r2SCAN+rVV10 gives Ir7Mn in Fm-3m (remark: not the ground state) a magnetic moment of 0.41 μB per atom.
DFT (r2SCAN) predicts that AlCuF5 in Immm has a magnetic moment of 0.00 μB per atom.
DFT (r2SCAN) predicts that Mg4RhZn in I422 has a magnetic moment of 0.00 μB per atom.
TM gives CrGa in P21 a magnetic moment of 0.00 μB per atom.
DFT (LDA) predicts that CrFe3Te4 in P-43m (-3% biaxial strain in the (001) plane, other dimensions held) has a magnetic moment of 0.83 μB per atom.
r2SCAN+rVV10 predicts that Ag2Ge2RuS5 in Amm2 has a magnetic moment of 0.00 μB per atom.
DFT (r2SCAN) predicts that beta′-Gd2Mo3O12 has a magnetic moment of 0.00 μB per atom.
Experimentally, unstrained Cr0.25Pt0.75 (Pm-3m) has a saturation moment per atom of 0.63 μB (spontaneous magnetization). r2SCAN+SOC gives L12-ordered CrPt3 ((001) in-plane biaxial strain of -1.5%) a magnetic moment of 0.74 μB per atom.